DFT results

monoclinic ZrS$_3$ (zirconium trisulfide) (P2$_1$/m) (under uniaxial strain of -2.25% in the [001] direction) was studied in HSE06+D3, where its theoretical direct band gap equals 2.058 eV, its reciprocal of the direction-averaged inverse hole effective mass equals 0.774 m_0, its E$_{strained}$ − E$_{unstrained}$ equals 1.279 meV atom⁻¹ and its uniaxial stress (+ tensile, − compressive) equals -0.804 GPa. Experiment gives unstrained ZrS3 (P21/m) a hole mass of 0.87 m_e (along b, nano-ARPES). Experiment gives unstrained ZrS3 (ZrSe3 type, P21/m) a smallest direct gap of 2.57 eV (single crystal, E perpendicular to b, optical absorption). Within rSCAN, GaAlS2Se (Cm) (+1.2% uniaxial strain along [010]) is found to have a theoretical direct band gap of 2.485 eV. tetragonal CaPbSe$_2$ (P4/mmm) was studied in HSE06, where its theoretical direct band gap equals 1.140 eV. Within LDA+U, ilmenite-type zinc metatitanate is found to have a theoretical direct band gap of 3.270 eV. In experiments on ZnTiO3 (R-3), the band gap is 3.1 eV. hexagonal KLaS$_2$ (potassium lanthanum sulfide) (P6$_3$/mmc) was studied in r²SCAN, where its theoretical direct band gap equals 3.220 eV. Within HSE06, monoclinic SiSe$_2$ (silicon diselenide) (C2/c) is found to have a theoretical direct band gap of 1.750 eV. C7H9NO2S (P1) was studied in SCAN+rVV10, where its theoretical direct band gap equals 4.382 eV. Within HISS, trigonal Sc$_3$In$_2$GaN$_6$ (P3m1) is found to have a theoretical direct band gap of 3.021 eV and a reciprocal of the direction-averaged inverse hole effective mass of 0.690 m_0. monoclinic ScGa$_2$AlN$_4$ (P2/m) was studied in HSE06, where its theoretical direct band gap equals 3.395 eV. Within HSE06, tetragonal YbAsO$_4$ (ytterbium arsenate) (I4$_1$/amd) (remark: 4f levels left out) is found to have a theoretical direct band gap of 5.982 eV. Na2ThSb2 (P-3m1) (+2.25% shear strain between [1-100] and [11-20]) was studied in HSE06 (remark: doubtful: the k-points may have missed a band edge, or a crossing of bands), where its theoretical direct band gap equals 1.602 eV. Within RS-DDH, CsAlS2 (Ama2) is found to have a theoretical direct band gap of 5.595 eV. Within optB88-vdW, rhombohedral Cd$_2$HfSnO$_6$ (R3) is found to have a theoretical direct band gap of 2.039 eV. Within HSE06, tetragonal LiKSTe$_4$ (I-4) is found to have a theoretical direct band gap of 0.761 eV. Within DD-RSH-CAM, rhombohedral CuTaO$_3$ (R-3c) is found to have a theoretical direct band gap of 3.236 eV. In experiments on it, the band gap is 2.23 eV (powder, diffuse reflectance). Within LDA, tetragonal ordered Sc$_{0.5}$Al$_{0.5}$N (P-4m2) (at a pressure of 8 GPa) is found to have a theoretical direct band gap of 2.796 eV. Ga3AlN4 (P3m1) (-1.6% uniaxial strain along [0001]) was studied in HSE06@PBE, where its theoretical direct band gap equals 3.720 eV. When Ga3AlN4 (alloy, P63mc) is measured, the band gap is 3.95 eV (film, 106 nm, 300 K, spectroscopic ellipsometry). rutile TiO2 (P42/mnm) (+5.4% shear strain between [110] and [001]) was studied in LC-ωPBE, where its theoretical direct band gap equals 8.732 eV. Measurements on unstrained TiO2 (rutile, P42/mnm) find a smallest direct gap of 3.2 eV. rhombohedral ordered Mg$_{0.5}$Hg$_{0.5}$S (R-3m) was studied in DD-RSH-CAM, where its theoretical direct band gap equals 3.368 eV. Within GGA-PBEsol, rhombohedral LiSnNO (R3m) is found to have a theoretical direct band gap of 0.921 eV. hexagonal ordered W$_{0.25}$Mo$_{0.75}$Se$_2$ (P-6m2) (-3% equibiaxial strain in (0001)) was studied in HSE06+D3, where its theoretical direct band gap equals 2.235 eV, its reciprocal of the direction-averaged inverse hole effective mass equals 0.669 m_0, its E$_{strained}$ − E$_{unstrained}$ equals 29.81 meV atom⁻¹ and its mean biaxial stress (tension positive) equals -8.165 GPa. Within WC, orthorhombic ordered Mg$_{0.5}$Zn$_{0.5}$O (Cmmm) (+0.5% equibiaxial strain in (001)) is found to have a theoretical direct band gap of 2.032 eV. As measured, Mg0.5Zn0.5O (alloy, P63mc) has a band gap of 4.5 eV (film). Within HSE06, triclinic Ge$_4$RuP$_4$ (P1) is found to have a theoretical direct band gap of 2.017 eV. rhombohedral Pb$_3$SnMgTe$_5$ (R3m) (under uniaxial strain of -1% in the [11-20] direction) was studied in HSE06, where its theoretical direct band gap equals 0.987 eV. Within HSEsol, monoclinic GeSbSe (C2/m) is found to have a theoretical direct band gap of 1.138 eV. rhombohedral ZnInPTe (R3m) (lattice parameters set to ZnInPSe values) was studied in GGA-PBEsol, where its theoretical direct band gap equals 0.911 eV. Within HSE06, orthorhombic GeGa$_2$O$_4$ (Ama2) (+2% equibiaxial strain in (010)) is found to have a theoretical direct band gap of 4.631 eV. orthorhombic copper zinc silicon selenide (under biaxial strain of +2% in the (010) plane, other dimensions fixed) was studied in HSE06, where its theoretical direct band gap equals 1.554 eV, its E$_{strained}$ − E$_{unstrained}$ equals 7.583 meV atom⁻¹ and its mean biaxial stress (tension positive) equals 2.839 GPa. Experiment gives unstrained Cu2ZnSiSe4 (wurtz-stannite, Pmn21) a smallest direct gap of 2.35 eV (300 K). Within HSE06, rhombohedral SrThCl$_6$ (R-3) (sheared by +0.75% between the [11-20] and [0001] axes) (remark: doubtful: the k-points may have missed a band edge, or a crossing of bands) is found to have a theoretical direct band gap of 6.720 eV. Sc2GaN3 (P-3m1) was studied in PBEsol0, where its theoretical direct band gap equals 3.839 eV. Within r²SCAN0, orthorhombic MgCd$_2$Se$_2$Te (Imm2) is found to have a theoretical direct band gap of 2.879 eV. rhombohedral Sc$_2$S$_3$ (scandium(III) sulfide) (R-3c) (under biaxial strain of +1.6% in the (11-20) plane, other dimensions fixed) was studied in LDA, where its theoretical direct band gap equals 1.562 eV. Experimentally, unstrained Sc2S3 (Fddd) has a band gap of 2.78 eV.